Reported measurements

Experiment gives NiS (β, NiAs type, P63/mmc, Z = 2) a unit cell volume of 54.1 Å³. Experiment gives OsTe2 (pyrite type, Pa-3, Z = 4) a unit cell volume of 259.9 Å³. Experiments find that Pr2O3 (bixbyite type, Ia-3, 80 atoms per cell) has a unit cell volume of 1381 Å³. Experiments find that KBH9C2N (P21/c, Z = 4, 173 K, diffraction) has a unit cell volume of 570.4 Å³. Experiments find that HfCr2 (C14, P63/mmc, Z = 4) has a unit cell volume of 183.1 Å³. Experiment gives TiCo2Ge (Fm-3m, 16 atoms per cell, powder XRD) a unit cell volume of 196.2 Å³. Experiments find that CsMnF3 (cubic perovskite, Pm-3m, Z = 1, metastable high-pressure phase) has a unit cell volume of 81.24 Å³. Experiment gives K2SiF6 (hexagonal, P63mc, Z = 2) a unit cell volume of 257.3 Å³. Experiments find that BaIn9Ir2 (P6/mmm, 12 atoms per cell, 293 K, diffraction) has a unit cell volume of 289.9 Å³. Experiment gives TiSb2 (tetragonal CuAl2-type, I4/mcm, 12 atoms per cell, 298 K, single crystal X-ray diffraction) a unit cell volume of 256.3 Å³. Experiment gives ZnH7C3NO6 (P63, Z = 6, 120 K, diffraction) a unit cell volume of 1128 Å³. Experiment gives (NH4)2PtCl6 (K2PtCl6 type, Fm-3m, 68 atoms per cell) a unit cell volume of 949.9 Å³. Experiment gives CsLaS2 (R-3m, hexagonal axes, 12 atoms per cell) a unit cell volume of 386.3 Å³. Experiment gives KAuS5 (Ibam, Z = 8, diffraction) a unit cell volume of 1377 Å³. Experiments find that TeP6H30N6O24 (R-3, hexagonal axes, Z = 3, diffraction) has a unit cell volume of 1926 Å³. Experiment gives ThGe2 (α, I41/amd, Z = 4, x-ray diffraction) a unit cell volume of 243.8 Å³. Experiment gives FeZrF6 (ordered ReO3 type, cubic, Fm-3m, Z = 4, 298 K) a unit cell volume of 528.7 Å³. Experiments find that K2PtC4N4 (Pccn, 44 atoms per cell, diffraction) has a unit cell volume of 874.8 Å³. Experiment gives Yb2O3 (cubic C-type (bixbyite), Ia-3, 80 atoms per cell) a unit cell volume of 1135 Å³. Experiments find that Nb4C3 (Pm-3m, 7 atoms per cell) has a unit cell volume of 87.82 Å³. Experiments find that C3H5NBr (P21/c, 80 atoms per cell, 100 K, diffraction) has a unit cell volume of 926.9 Å³. Experiment gives H16PdC6I2N2 (C2/c, Z = 4, 100 K, diffraction) a unit cell volume of 1171 Å³. Experiments find that ErLiF4 (scheelite, I41/a, Z = 4) has a unit cell volume of 283.3 Å³. Experiments find that SrGa12O19 (magnetoplumbite, P63/mmc, Z = 2) has a unit cell volume of 663 Å³. Experiments find that GeSe (Pnma, 8 atoms per cell, diffraction) has a unit cell volume of 180.5 Å³. Experiments find that NbN (B1, Fm-3m, 8 atoms per cell) has a unit cell volume of 83.74 Å³. Experiments find that MoF6 (Im-3m, Z = 2, 266 K, neutron diffraction) has a unit cell volume of 240.8 Å³. Experiments find that SnS2 (P-3m1, 3 atoms per cell, single crystal, grown by chlorine vapor transport, 730-680 C, X-ray diffraction) has a unit cell volume of 68.06 Å³. Experiments find that CuBiP2Se6 (R-3, hexagonal axes, 120 atoms per cell, 293 K, diffraction) has a unit cell volume of 2958 Å³. Experiment gives Cs3BP2 (C2/c, Z = 4, diffraction) a unit cell volume of 882.7 Å³. Experiment gives PdO (tetragonal, P42/mmc, Z = 2, 1971 measurement) a unit cell volume of 49.43 Å³. Experiments find that Pr2O3 (La2O3 type, P-3m1, 5 atoms per cell) has a unit cell volume of 77.65 Å³.